Simulation summary

Task: estimate the an estimate of Ce³⁺'s light (PBEsol ΔSCF and a learned potential's force constants, scaled to measurement) result for NaAcN2H2 (space group Cm).
Answer: estimated Ce³⁺ 5d→4f emission energy 2.21 eV